Simulation summary

Pd5TeSe12 [C2/m, No. 12] | r²SCAN+rVV10 | shortest Pd–Se bond length 2.51 Å | shortest Te–Se bond length 2.76 Å
parkerite-type Bi2Rh3S2 | r2SCAN meta-GGA | partial DOS of Rh 4d states at EF per eV and Rh atom 0.36 | partial DOS of Bi 6s states at EF per eV and Bi atom 0.043 | partial DOS of Bi 6p states at EF per eV and Bi atom 0.23 | partial DOS of S 3p states at EF per eV and S atom 0.16
WNiDyNaO6 [P21, No. 4], 600 K | r²SCAN+U | cubic-to-harmonic force ratio in percent at classical thermal displacements 22 | four-phonon percentage of the total scattering rate of heat-carrying phonons 9 | tunnelling contribution as a percentage of thermal conductivity 26
TaKRb2Se4 [I-42m, No. 121] | r²SCAN+rVV10 | electron eff. mass (ab plane) 0.98 m0 | electron effective mass along the c axis 1.1 m0
anatase TiO2 [I41/amd], -1% biaxial strain in the (100) plane | r2SCAN meta-GGA | frequency of the lowest Γ-point optical mode (negative values denote imaginary frequencies) 147.2 cm-1 | directionally averaged lattice thermal conductivity κL at 300 K 12.41 W/m·K | phonon thermal conductivity perpendicular to the c-axis at 300 K 14.94 W/m·K | κL,c(300 K) 7.346 W/m·K | lattice thermal conductivity (κxx + κyy + κzz)/3 at 300 K with one isotope per element 12.46 W/m·K [measured: TiO2 (I41/amd): thermal conductivity 13.9 W/(m K) (film, 345 nm, in the basal plane, 295 K, beam-offset time-domain thermoreflectance), thermal conductivity 4.3 W/(m K) (film, 345 nm, along c, 295 K, time-domain thermoreflectance); TiO2 (anatase, I41/amd): thermal conductivity 5.7 W/(m K) (300 nm polycrystalline sputtered film, through-thickness, electrical conductivity below 3 S/m, pulsed light heating thermoreflectance)]
Cd3Li2Cl8 [C2/m, No. 12] | r2SCAN meta-GGA | lattice thermal conductivity along the a axis at 300 K from the Boltzmann transport equation with r2SCAN 1.10 W/m·K | b-axis lattice thermal conductivity at 300 K from the Boltzmann transport equation with r2SCAN 1.71 W/m·K | lattice thermal conductivity along the c axis at 300 K (BTE, r2SCAN) 1.78 W/m·K | mean free path above which phonons carry half of the heat at 300 K (Boltzmann transport, r²SCAN) 32.3 nm | average lattice thermal conductivity κL at 300 K without isotope scattering (Boltzmann transport equation, r2SCAN) 1.52 W/m·K | relative weight of four-phonon processes in the scattering of heat-conducting phonons at 300 K (r2SCAN Boltzmann transport) 14.0 %
Al3Ag4Ca2 [Cmce, No. 64] | r2SCAN meta-GGA | partial DOS of Ca 3d states at EF per eV and Ca atom 0.38 | partial DOS of Ag 4d states at EF per eV and Ag atom 0.050 | partial DOS of Al 3p states at EF per eV and Al atom 0.46
Ge2AsTe3 [Immm, No. 71] | r²SCAN+rVV10 | modulus of elasticity in shear 22.4 GPa | Young's modulus E 59.6 GPa | Poisson's ratio (μ) 0.33 | ρ 6.52 g cm⁻³ | bulk modulus B 59.7 GPa | elastic anisotropy index Aᵁ 3.7